DFT results

HLaOSe (space group #11) by r2SCAN with spin–orbit coupling => r2SCAN+SOC band gap 2.69 eV
Ba2F6Mg (space group #139) by r2SCAN with spin–orbit coupling => r2SCAN+SOC band gap 7.60 eV
BaLaMgO6Sb (space group #216) by r2SCAN with spin–orbit coupling => r2SCAN+SOC band gap 3.85 eV
Pb4LaSb3O13 (space group R3m) by r2SCAN with spin–orbit coupling => r2SCAN+SOC band gap 1.83 eV
Cu2CdGeS4 (space group I-42m) by r2SCAN with spin–orbit coupling => r2SCAN+SOC band gap 0.74 eV; vs observed: Cu2CdGeS4 (Pmn21): band gap 2.04 eV (powder, external quantum efficiency edge)
NaH2AsO4·H2O (space group #19) by r2SCAN with spin–orbit coupling => r2SCAN+SOC band gap 4.86 eV
AlCl8Nb (space group #63) by r2SCAN with spin–orbit coupling => r2SCAN+SOC band gap 2.37 eV
CaCF (space group C2/m) by r2SCAN with spin–orbit coupling => r2SCAN+SOC band gap 3.57 eV
Cs2F6KTl3 (space group #12) by r2SCAN with spin–orbit coupling => r2SCAN+SOC band gap 3.66 eV
Cu3NbSe3Te (space group #160) by r2SCAN with spin–orbit coupling => r2SCAN+SOC band gap 1.29 eV
Na4S8ScY3 (space group #166) by r2SCAN with spin–orbit coupling => r2SCAN+SOC band gap 2.40 eV
BC4N4Na (space group #227) by r2SCAN with spin–orbit coupling => r2SCAN+SOC band gap 7.05 eV
Cl3GaSn (space group #148) by r2SCAN with spin–orbit coupling => r2SCAN+SOC band gap 3.27 eV